[r2SCAN with spin–orbit coupling] VNi2Pt8 [C2/m]: magnetization due to electron spin = 0.14 T
[r2SCAN with spin–orbit coupling] intermetallic Ta2NbCo9 [R-3m]: magnetization due to electron spin = 0.46 T
[r2SCAN with spin–orbit coupling] strontium chromium oxide Sr3Cr2O8 [P1]: magnetization due to electron spin = 0.13 T [measured: Sr3Cr2O8 (monoclinic, orbitally ordered, C2/c): saturation moment per atom 0.1515 μB (single crystal, in a saturating field, 1.5 K, pulsed high-field magnetisation)]
[r2SCAN with spin–orbit coupling] palladium chromium sulfide PdCr2S4 [Fd-3m]: magnetization due to electron spin = 0.44 T
[r2SCAN with spin–orbit coupling] gold chromium sulfide AuCr2S4 [Fd-3m]: magnetization due to electron spin = 0.47 T
[r2SCAN with spin–orbit coupling] intermetallic Ni6Cu2Al [P4_2/mnm]: magnetization due to electron spin = 0.21 T
[r2SCAN with spin–orbit coupling] Ni7Rh2Cu2 [P-1]: magnetization due to electron spin = 0.64 T
[r2SCAN with spin–orbit coupling] C16H20Br6N6O2Re [P-1]: magnetization due to electron spin = 0.06 T